- 6H-SiC: DFT-PBE reciprocal of the direction-averaged inverse hole effective mass 0.611 m_e; vs observed: hole mass 1 m_e (6H, p-type, Hall measurements)
- MgHgSe<sub>2</sub> (space group No. 160): PET-OMAD-S (machine-learned potential) wavenumber of the lowest-lying optical phonon at the Brillouin zone centre (negative if imaginary) 27.99 1/cm
- fourfold-coordinated vacancy next to Zr and Mg in polar HfO<sub>2</sub> at Δμ(O) = −2 eV: VASP (PBEsol, Makov-Payne) trap depth of the first electron 1.20 eV, relaxation energy for the first trapped electron 1.06 eV, effective U 0.369 eV
- Li<sub>2</sub>BeSi<sub>2</sub> (space group No. 141): DFT-r2SCAN calculated density 2.00 g/cm^3, cohesive energy of the solid 3.42 eV/atom, density of states at the Fermi energy 0.031 per eV per atom
- C (space group Fd-3m), +4.5% uniaxial strain along [001], other dimensions held: DFT-PBEsol calculated min. direct gap 5.076 eV; vs observed: unstrained C (diamond, Fd-3m): smallest direct gap 7.3 eV
- CsLiZnSe<sub>2</sub> (space group No. 119): DFT-r2SCAN calculated density 4.64 g/cm^3, signed distance to the hull of all other phases (positive above) -40 meV atom⁻¹, cohesive energy of the solid 3.04 eV/atom
- L12 ScRh<sub>3</sub>: DFT-r2SCAN atomic volume 14.8 Å^3/atom; vs observed: volume 14.83 Å³/atom (diffraction)
- CaICl (space group No. 156): rev-vdW-DF2 magnetic moment 0.00 μB/atom
- zinc-blende CdSe, biaxially strained by +2.4% in the (001) plane: Stillinger-Weber (force field) strain energy per atom 8.873 meV atom⁻¹, mean biaxial stress (tension positive) 2.079 GPa
- antifluorite Na<sub>2</sub>Te: DFT-PBEsol lattice constant a 7.255 Å, calculated density 3.020 g/cm^3, ⟨d<sub>NN</sub>⟩ 3.141 Å, distance from tellurium to the closest atom in its first coordination shell 3.141 Å, first-shell Te bond distance (max.) 3.141 Å; vs observed: a = 7.329 Å (antifluorite), density 2.93 g/cm³ (fluorite, X-ray)
- BaFeCuH<sub>6</sub> (space group No. 216): DFT-r2SCAN atomic volume 11.3 Å^3/atom
- Li<sub>3</sub>Mg<sub>2</sub>Cu<sub>2</sub>Al (space group No. 119): DFT-r2SCAN calculated density 2.90 g/cm^3, cohesive energy of the solid 2.47 eV/atom, density of states at the Fermi energy 0.27 per eV per atom
- HgBr<sub>2</sub> (space group No. 166): PBE+D3(BJ) wavenumber of the lowest-lying optical phonon at the Brillouin zone centre (negative if imaginary) 37.26 1/cm
- RbMg<sub>3</sub>Co<sub>2</sub>Tl<sub>6</sub> (space group No. 191), double counting: fixed, kelvin: 600: PBEsol+DMFT at 600 K with a fixed double counting, paramagnetic DMFT gap in the paramagnetic phase 0.0 eV, DMFT mass enhancement 1.6, electronic specific heat coefficient γ per formula unit from dynamical mean-field theory 36.5 mJ/(mol K²), maximum persistent local moment μ<sub>loc</sub> (one Cartesian component, paramagnetic DMFT) 0.6 μ_B, largest equal-time local moment ⟨m_z²⟩^(1/2) from dynamical mean-field theory (DMFT) 1.47 μ_B
- periclase (MgO), applied [001]–[110] shear of +1.5%: DFT-PBEsol ν (Hill average) 0.187, polycrystalline P-wave velocity 9.523 km/s, transverse sound velocity v<sub>t</sub> of the polycrystalline aggregate 5.911 km/s, Debye temperature from elastic wave velocities 920.3 K; vs observed: unstrained MgO (Fm-3m): Poisson's ratio 0.185 (isotropic average of measured elastic constants); unstrained MgO (cubic, Fm-3m): Debye temperature 950 K (single crystal); unstrained MgO (periclase, Fm-3m): transverse speed of sound 5.964 km/s (polycrystal, 307.6 K); unstrained MgO (rock salt, Fm-3m): longitudinal speed of sound 9.707 km/s (300 K, Hill average of single-crystal elastic constants, ultrasonic pulse)
- Zr<sub>2</sub>MoN (space group No. 194): DFT-PBEsol formation energy -0.74 eV/atom
- Pb<sub>2</sub>SnTiO<sub>6</sub> (space group No. 99): LAK calculated min. direct gap 2.526 eV
- InGaTe<sub>2</sub> (space group No. 160): derived from a calculation of effective masses (r2SCAN on HSE06+D3's structure, without spin-orbit coupling) e–h directional contrast at the r²SCAN level 17.8
- SrAc<sub>2</sub>Te<sub>3</sub> (space group No. 71): r2SCAN+rVV10 lowest principal plasma energy 3.31 eV, fraction of incident solar radiation absorbed by a flat surface 55 %, plasmonic figure of merit −ε′/ε″ at 633 nm 0.00, optical reflectance for 633 nm light 7 %, visible light transmittance of a film 200 nm thick 18 %, reflectance contrast between polarisations at 633 nm 8 points
- LiTiO2 (space group Fd-3m), no spin: r2SCAN+U calculated density 3.99 g/cm^3, density of states at the Fermi energy 0.426 per eV per atom; vs observed: LiTiO2 (Fm-3m): density 3.8 g/cm³ (powder, cubic, disordered Li and Ti)
- FeF<sub>4</sub> (space group No. 14): r2SCAN+U saturation magnetic polarisation J<sub>s</sub> 0.00 T, lowest energy among non-FM spin configurations, referenced to FM -14.9 meV per magnetic atom
- TaWC (space group No. 156): PET-MAD-S 1.6 (machine-learned potential) (remark: without LO-TO splitting) maximum zone-center phonon frequency (no LO-TO splitting) 643 1/cm
- LiVO<sub>2</sub> (space group No. 186): r2SCAN+U atomic volume 9.7 Å^3/atom
- Th(PO<sub>4</sub>)I (space group No. 29): r2SCAN+rVV10 calculated density 5.41 g/cm^3, signed distance to the hull of all other phases (positive above) 9 meV atom⁻¹, cohesive energy of the solid 6.15 eV/atom
- KNb4O5F (space group P4/mmm): DFT-r2SCAN calculated density 5.83 g/cm^3, signed distance to the hull of all other phases (positive above) -25 meV atom⁻¹, cohesive energy of the solid 6.33 eV/atom, density of states at the Fermi energy 0.18 per eV per atom
- CsBaInTe<sub>3</sub> (space group No. 63): DFT-r2SCAN magnetic moment 0.00 μB/atom
- La3ScN (space group Pm-3m): DFT-PBEsol atomic volume 26.4 Å^3/atom
- YTh<sub>2</sub>SiN<sub>5</sub> (space group No. 33): DFT-r2SCAN calculated density 8.82 g/cm^3, signed distance to the hull of all other phases (positive above) -21 meV atom⁻¹, cohesive energy of the solid 6.72 eV/atom
- CaIrN (space group P4/mmm): r2SCAN+rVV10 lowest principal plasma energy 2.27 eV, fraction of incident solar radiation absorbed by a flat surface 39 %, plasmonic figure of merit −ε′/ε″ at 633 nm 0.92, optical reflectance for 633 nm light 59 %
- LaAcI<sub>2</sub> (space group No. 164): DFT-PBEsol room-temperature resistivity 25.2 μΩ cm
- YMnNi (space group No. 62): DFT-r2SCAN calculated density 6.16 g/cm^3, cohesive energy of the solid 4.27 eV/atom, density of states at the Fermi energy 0.74 per eV per atom
- Au2HgTl2Bi (space group R3m): DFT-PBEsol Allen–Dynes logarithmic average frequency 4.8 meV, intrinsic London penetration depth 49 nm, coherence length ξ of the defect-free superconductor 506 nm, Fermi-surface variation of the superconducting energy gap Δ 12 %, λ⟨ω²⟩ 29 meV²